DFT results

According to Boltzmann equation in r²SCAN, baddeleyite-type scandium oxyfluoride has an average lattice thermal conductivity at 300 K (r2SCAN) of 8 W/(m·K), a r2SCAN Boltzmann-transport lattice thermal conductivity anisotropy (highest/lowest direction) at 300 K of 1.46, a lowest principal lattice thermal conductivity at 300 K from the phonon Boltzmann equation with r2SCAN force constants of 6.44 W/(m·K) and an average frequency-normalised phonon linewidth at 300 K (Boltzmann transport, r2SCAN) of 1.9 %.

At the Boltzmann equation in r²SCAN level, double perovskite Ba2ScTaO6 (temperature: 300) shows an average lattice thermal conductivity at 300 K (r2SCAN) of 7.53 W/(m·K), a lowest principal lattice thermal conductivity at 300 K from the phonon Boltzmann equation with r2SCAN force constants of 7.53 W/(m·K), a r2SCAN Boltzmann-transport lattice thermal conductivity anisotropy (highest/lowest direction) at 300 K of 1.00, an average frequency-normalised phonon linewidth at 300 K (Boltzmann transport, r2SCAN) of 1.8 % and a r2SCAN BTE coherent share of κ_lat at 300 K of 5 %.

At the Boltzmann equation in r²SCAN level, c-boron phosphide (temperature: 300) shows an average lattice thermal conductivity at 300 K (r2SCAN) of 471 W/(m·K), a lowest principal lattice thermal conductivity at 300 K from the phonon Boltzmann equation with r2SCAN force constants of 470.78 W/(m·K), a r2SCAN Boltzmann-transport lattice thermal conductivity anisotropy (highest/lowest direction) at 300 K of 1.00, an average frequency-normalised phonon linewidth at 300 K (Boltzmann transport, r2SCAN) of 0.1 % and a r2SCAN BTE coherent share of κ_lat at 300 K of 0.0 %. Experiment gives it a thermal conductivity of 350 W/(m K) (300 K).

At the Boltzmann equation in r²SCAN level, Li2Si2O5 (Pbcn) (temperature: 300) shows an average lattice thermal conductivity at 300 K (r2SCAN) of 8.41 W/(m·K), a lowest principal lattice thermal conductivity at 300 K from the phonon Boltzmann equation with r2SCAN force constants of 7.15 W/(m·K), a r2SCAN Boltzmann-transport lattice thermal conductivity anisotropy (highest/lowest direction) at 300 K of 1.44, a mean phonon Γ/ω (r2SCAN, 300 K) of 1.6 % and a r2SCAN BTE coherent share of κ_lat at 300 K of 8 %.

At the Boltzmann equation in r²SCAN level, Cu2BeGeS4 (I-42m) (temperature: 300) shows an average lattice thermal conductivity at 300 K (r2SCAN) of 9.2 W/(m·K), a lowest principal lattice thermal conductivity at 300 K from the phonon Boltzmann equation with r2SCAN force constants of 8.64 W/(m·K), a r2SCAN Boltzmann-transport lattice thermal conductivity anisotropy (highest/lowest direction) at 300 K of 1.10, an average frequency-normalised phonon linewidth at 300 K (Boltzmann transport, r2SCAN) of 2.1 % and a r2SCAN BTE coherent share of κ_lat at 300 K of 2 %.

At the Boltzmann equation in r²SCAN level, LiAlSi2O6 (P4_3, No. 78) (temperature: 300) shows an average lattice thermal conductivity at 300 K (r2SCAN) of 2.16 W/(m·K), a lowest principal lattice thermal conductivity at 300 K from the phonon Boltzmann equation with r2SCAN force constants of 2.13 W/(m·K), a r2SCAN Boltzmann-transport lattice thermal conductivity anisotropy (highest/lowest direction) at 300 K of 1.02, an average frequency-normalised phonon linewidth at 300 K (Boltzmann transport, r2SCAN) of 4.1 % and a r2SCAN BTE coherent share of κ_lat at 300 K of 51 %. Measurements on LiAlSi2O6 (phase not stated) find a thermal conductivity of 5.02 W/(m K).

At the Boltzmann equation in r²SCAN level, Ce2ON2 (P-3m1) (temperature: 300) shows an average lattice thermal conductivity at 300 K (r2SCAN) of 4.62 W/(m·K), a lowest principal lattice thermal conductivity at 300 K from the phonon Boltzmann equation with r2SCAN force constants of 4.54 W/(m·K), a r2SCAN Boltzmann-transport lattice thermal conductivity anisotropy (highest/lowest direction) at 300 K of 1.03, a mean phonon Γ/ω (r2SCAN, 300 K) of 3.7 % and a r2SCAN BTE coherent share of κ_lat at 300 K of 8 %.

At the Boltzmann equation in r²SCAN level, beryllium hydride (BeH2) (I-42d, No. 122) (temperature: 300) shows an average lattice thermal conductivity at 300 K (r2SCAN) of 22.5 W/(m·K), a lowest principal lattice thermal conductivity at 300 K from the phonon Boltzmann equation with r2SCAN force constants of 20.72 W/(m·K), a r2SCAN Boltzmann-transport lattice thermal conductivity anisotropy (highest/lowest direction) at 300 K of 1.13, an average frequency-normalised phonon linewidth at 300 K (Boltzmann transport, r2SCAN) of 3.1 % and a r2SCAN BTE coherent share of κ_lat at 300 K of 2 %.

At the Boltzmann equation in r²SCAN level, AlHfF7 (P2_1, No. 4) (temperature: 300) shows an average lattice thermal conductivity at 300 K (r2SCAN) of 4.8 W/(m·K), a lowest principal lattice thermal conductivity at 300 K from the phonon Boltzmann equation with r2SCAN force constants of 4.27 W/(m·K), a r2SCAN Boltzmann-transport lattice thermal conductivity anisotropy (highest/lowest direction) at 300 K of 1.28, an average frequency-normalised phonon linewidth at 300 K (Boltzmann transport, r2SCAN) of 2.1 % and a r2SCAN BTE coherent share of κ_lat at 300 K of 10 %.

According to Boltzmann equation in r²SCAN, FePS (P2_1/c, No. 14) (temperature: 300) has an average lattice thermal conductivity at 300 K (r2SCAN) of 53.5 W/(m·K), a lowest principal lattice thermal conductivity at 300 K from the phonon Boltzmann equation with r2SCAN force constants of 47.19 W/(m·K), a r2SCAN Boltzmann-transport lattice thermal conductivity anisotropy (highest/lowest direction) at 300 K of 1.20, an average frequency-normalised phonon linewidth at 300 K (Boltzmann transport, r2SCAN) of 0.1 % and a r2SCAN BTE coherent share of κ_lat at 300 K of 0.0 %.

At the Boltzmann equation in r²SCAN level, Cs2SnSbAs (C2/m, No. 12) (temperature: 300) shows an average lattice thermal conductivity at 300 K (r2SCAN) of 0.43 W/(m·K), a lowest principal lattice thermal conductivity at 300 K from the phonon Boltzmann equation with r2SCAN force constants of 0.27 W/(m·K), a r2SCAN Boltzmann-transport lattice thermal conductivity anisotropy (highest/lowest direction) at 300 K of 2.58, an average frequency-normalised phonon linewidth at 300 K (Boltzmann transport, r2SCAN) of 5.4 % and a r2SCAN BTE coherent share of κ_lat at 300 K of 17 %.

At the Boltzmann equation in r²SCAN level, Mg2ZnF6 (P42/mnm) (temperature: 300) shows an average lattice thermal conductivity at 300 K (r2SCAN) of 9.5 W/(m·K), a lowest principal lattice thermal conductivity at 300 K from the phonon Boltzmann equation with r2SCAN force constants of 8.97 W/(m·K), a r2SCAN Boltzmann-transport lattice thermal conductivity anisotropy (highest/lowest direction) at 300 K of 1.18, a mean phonon Γ/ω (r2SCAN, 300 K) of 1.8 % and a r2SCAN BTE coherent share of κ_lat at 300 K of 7 %.